DFT results

When Hf2Si (I4/mcm) is calculated with PBEsol, the lowest ω_opt(Γ) (< 0 if imaginary) is 108.2 cm^-1, the directionally averaged linear coefficient of thermal expansion (CTE) at room temperature is 6.888 10⁻⁶/K, the linear thermal expansion coefficient perpendicular to the c axis at room temperature is 5.487 10⁻⁶/K, the c-axis coefficient of thermal expansion (CTE) at room temperature is 9.689 10⁻⁶/K, the overall Grueneisen parameter (T = 300 K) is 1.467 and the constant-pressure heat capacity (Cp) at room temperature is 70.29 J/(mol K).
When CsCl-type CaPd is calculated with PBEsol, the directionally averaged linear coefficient of thermal expansion (CTE) at room temperature is 18.05 10⁻⁶/K, the overall Grueneisen parameter (T = 300 K) is 1.773, the constant-pressure heat capacity (Cp) at room temperature is 50.02 J/(mol K) and the standard entropy at 298.15 K is 83.82 J/(mol K).
When LuZrO3F (P2_1) is calculated with PET-MAD, harmonic, on a structure that the potential relaxed and DFT didn't, the upper-to-lower edge frequency ratio of the lowest phonon band gap (machine-learning potential, 1 if no gap) is 1, the zero-point energy from a machine-learned potential is 61.3 meV per atom and the vibrational entropy at 298 K from a machine-learning potential is 122.4 J/(mol K).
Experimentally, Ti2AlC (P63/mmc) has a heat capacity of 78 J/(mol K) (ceramic, 298 K). We ran PBEsol, quasi-harmonic to first order, at constant pressure, with the electrons' part, if any on Ti2AlC MAX phase and found that its PBEsol specific heat at constant pressure at room temperature is 79.2 J/(mol K).
In the lab, TaB2 (P6/mmm) shows a linear thermal expansion coefficient of 8.5 10⁻⁶/K (mean coefficient, dilatometry), a heat capacity of 48.12 J/(mol K) (AlB2 type) and a standard entropy of 44.4 J/(mol K) (298 K). We ran PBEsol on hexagonal TaB2 and found that its directionally averaged linear coefficient of thermal expansion (CTE) at room temperature is 6.093 10⁻⁶/K, its overall Grueneisen parameter (T = 300 K) is 1.912, its constant-pressure heat capacity (Cp) at room temperature is 50.34 J/(mol K) and its standard entropy at 298.15 K is 47.61 J/(mol K).
Measurements on LaNi2 (phase not stated) find a heat capacity of 77.06 J/(mol K) (298.15 K) and a standard entropy of 121.95 J/(mol K) (298.15 K, heat capacity integration). When C15 LaNi2 (Fd-3m) is calculated with PBEsol, the lowest ω_opt(Γ) (< 0 if imaginary) is 103.8 cm^-1, the directionally averaged linear coefficient of thermal expansion (CTE) at room temperature is 14.27 10⁻⁶/K, the overall Grueneisen parameter (T = 300 K) is 1.945, the constant-pressure heat capacity (Cp) at room temperature is 75.15 J/(mol K) and the standard entropy at 298.15 K is 116.91 J/(mol K).
We ran PBEsol on InAl2P2Sb (P3m1) and found that its lowest ω_opt(Γ) (< 0 if imaginary) is 39.13 cm^-1, its directionally averaged linear coefficient of thermal expansion (CTE) at room temperature is 1.815 10⁻⁶/K, its overall Grueneisen parameter (T = 300 K) is 0.222, its constant-pressure heat capacity (Cp) at room temperature is 134.40 J/(mol K) and its standard entropy at 298.15 K is 179.64 J/(mol K).
We ran PBEsol, quasi-harmonic to first order, at constant pressure, with the electrons' part, if any on LiSrSF (P4/nmm) and found that its PBEsol specific heat at constant pressure at room temperature is 90.4 J/(mol K).
Experimentally, Ca3SnO (Pm-3m) has a volume of 22.59 Å³/atom (diffraction). When Ca3SnO (P6_3/mmc) (temperature: 300) is calculated with PET-OMat, anharmonic (SCPH), at 300 K, on a structure that the potential relaxed and DFT didn't, the volume at room temperature from SCPH with a machine-learned potential is 23.90 Å3/atom and the vibrational entropy at 300 K by SCPH in a learned potential is 161.0 J/(mol K).
As measured, Al (Fm-3m) at ambient pressure has a Grüneisen parameter of 2.1 (from cV/beta extrapolated to 0 K), a heat capacity of 24.4 J/(mol K) (near room temperature) and a standard entropy of 28.33 J/(mol K) (298.15 K). As measured, Al (face-centered cubic, Fm-3m) at ambient pressure has a linear thermal expansion coefficient of 23.9 10⁻⁶/K. When Al (Fm-3m) (external pressure of 10 GPa) is calculated with PET-OMAD-S (machine-learned potential), the directionally averaged linear coefficient of thermal expansion (CTE) at room temperature is 11.65 10⁻⁶/K, the overall Grueneisen parameter (T = 300 K) is 1.687, the constant-pressure heat capacity (Cp) at room temperature is 22.24 J/(mol K) and the standard entropy at 298.15 K is 22.37 J/(mol K).
As measured, PtBi2 (α) has a linear thermal expansion coefficient of 11 10⁻⁶/K (293 K). We ran PBEsol on pyrite-type PtBi2 (Pa-3) and found that its lowest ω_opt(Γ) (< 0 if imaginary) is 41.74 cm^-1, its directionally averaged linear coefficient of thermal expansion (CTE) at room temperature is 10.47 10⁻⁶/K, its overall Grueneisen parameter (T = 300 K) is 1.852, its constant-pressure heat capacity (Cp) at room temperature is 75.33 J/(mol K) and its standard entropy at 298.15 K is 139.62 J/(mol K).
When BaAlSiH (Cm) is calculated with PBEsol, the directionally averaged linear coefficient of thermal expansion (CTE) at room temperature is 11.54 10⁻⁶/K, the overall Grueneisen parameter (T = 300 K) is 1.148, the constant-pressure heat capacity (Cp) at room temperature is 74.36 J/(mol K) and the standard entropy at 298.15 K is 95.16 J/(mol K).